r2SCAN+U gives orthorhombic Cu2V2O7 (Pnma) a cell volume per atom of 14.3 A^3/atom. Experiment gives Cu2V2O7 (Fdd2) a volume of 12.71 Å³/atom (diffraction). r²SCAN predicts that tetragonal La5Pt2Bi (I4/mcm) has an average QTAIM atomic volume of La of 26.4 Å3, an average QTAIM atomic volume of Pt of 33.5 Å3 and an average QTAIM atomic volume of Bi of 45.0 Å3. HSE06+SOC predicts that trigonal WSeS (P-3m1) has a thermopower S (undoped, T = 900 K) of -164 μV/K. r²SCAN predicts that Mn2GaGe (I4mm) has a u_rms of Mn along c at 298 K of 0.083 angstrom, an rms vibrational amplitude of manganese in a direction perpendicular to c at 298 K of 0.079 angstrom, a u_rms of Ga along c at 298 K of 0.082 angstrom, an rms vibrational amplitude of gallium in a direction perpendicular to c at 298 K of 0.090 angstrom, a u_rms of Ge along c at 298 K of 0.076 angstrom and an rms vibrational amplitude of germanium in a direction perpendicular to c at 298 K of 0.090 angstrom. SOGGA predicts that the neutral Pt vacancy (site 2 of 3) in tetragonal Ca2Pt4ZnSi3 (P-4m2) (40-site supercell) has a DOS near E_F (about ±0.4 eV) of 0.488 states/eV per atom. r²SCAN gives monoclinic RbOsO4F (C2/m) an electron effective mass m_e* at 16° to [10−1] of 21 m₀ and an electron effective mass m_e* at 8° to [101] of 28 m₀. r2SCAN with HSE06 band edges gives Y on the Ge site in hexagonal Y3CuGeS7 (P63) (remark: further charges may be stable) a (0/−) defect level above the top of the valence band of 0.40 eV and a (0/−) defect level below the bottom of the conduction band of 2.46 eV. r²SCAN predicts that tetragonal NbAgIn2 (P4/mmm) has a phonon-limited basal-plane resistivity at 300 K of 10.80 uOhm cm, a phonon-limited resistivity along the c axis at 300 K of 9.932 uOhm cm, a λ of 0.141 and an electron mean free path λ (300 K) of 22.57 nm. r2SCAN+SOC predicts that the (1 0 0) facet of orthorhombic Hf2MoZn2 (Cmmm) (film thickness 5.4 Å) (remark: doubtful: it includes the strain energy of another functional's geometry) has a specific surface energy of 1.89 J m⁻². r2SCAN with HSE06 band edges gives a F-for-Te substitution in monoclinic Cu2In2TeS3 (C2) (growth conditions most conducive to defect formation) (remark: further charges may be stable) a charge-state +1 formation energy (E_F at the VB maximum) of 0.28 eV and a charge-state -1 formation energy (E_F at the VB maximum) of 2.25 eV. r²SCAN gives tetragonal MgPd2Al2 (P4/mbm) an optical dielectric constant (real part, 633 nm) of -5.9 and an imaginary part of the dielectric function at 633 nm of 17. r²SCAN gives CaWN3 (C2/m) a net spin moment of 0.00 μB per atom. r²SCAN gives monoclinic Li5AmO6 (C2/m) an electron band mass of 3.20 m₀. SCAN predicts that orthorhombic Sn2Si2CGe3 (Amm2) (at a pressure of 6 GPa) has a DOS near E_F (about ±0.2 eV) of 0.114 states/eV per atom. an estimate of Ce³⁺'s light (PBEsol ΔSCF and a learned potential's force constants) gives LaOI (P4/nmm) a Ce(III) luminescence Stokes shift (est.) of 0.16 eV and an estimated FWHM of each of the two Ce³⁺ emission bands at 300 K of 165 meV. OFR2 predicts that tetragonal In3O4I (P4/mmm) has a cell volume per atom of 16.6 A^3/atom. r2SCAN with HSE06 band edges gives F on S's site in CuAlTeS (Cc) (in the growth that favours it most) a midgap formation energy of 2.29 eV. a learned potential, on a structure that it relaxed and DFT didn't gives Hf5Al3N (P63/mcm) (partner: MgO(001)) a MLIP work of adhesion to MgO(001) (MLIP-relaxed structure, no DFT relaxation) of 0.82 J m⁻² and a MLIP wetting ratio with MgO(001) (MLIP-relaxed structure, no DFT relaxation) of 0.18. r2SCAN+U gives tetragonal GaCrBr2F (P4/mmm) a computed band gap E_g of 0.00 eV. PBEsol+SOC gives hexagonal HfPtAl (P-62m) a superconducting energy gap of 0.29 meV, a relative width of the superconducting gap distribution of 76 %, a London penetration depth λ_L of 86 nm, a coherence length ξ of 140 nm, a phonon-enhanced Sommerfeld coefficient of 6.3 mJ/(K² mol of formula units) and a total density of states at E_F (spin up + spin down) of 0.54 per eV per atom. r2SCAN+rVV10 with HSE06 band edges gives LaAlO3(11-20) (R-3c) grown on GeTe(11-20) (R3m) a valence band offset of LaAlO3 with respect to GeTe of -3.49 eV and a conduction band offset of LaAlO3 with respect to GeTe of 1.05 eV. GGA-PBEsol predicts that zincblende GaBi has a DOS near E_F (about ±0.4 eV) of 0.119 states/eV per atom and a largest normal-mode wavenumber at the simulation cell's Brillouin-zone center of 185.6 cm⁻¹. HISS predicts that InGa3Sb2As2 (Amm2) has a lowest optical-branch frequency at the BZ center (negative for an imaginary mode) of 44.01 cm⁻¹. r2SCAN with HSE06 band edges predicts that a native Zr interstitial in orthorhombic BaZrF6 (Cmme) (remark: further charges may be stable) has a no-phonon line energy for hole trapping by the defect in charge state +3 of 5.00 eV, a reorganization energy for hole capture by the q = +3 defect of 1.67 eV, an average phonon energy ⟨ħω⟩ for hole trapping at a defect of charge +3 of 51 meV, a lower bound on the HR factor for hole capture at charge +3 of 32.7, a ΔE_b (classical, nonradiative hole capture, q = +3) of 1.66 eV and an emission peak energy for radiative hole capture in charge state +3 of 3.33 eV.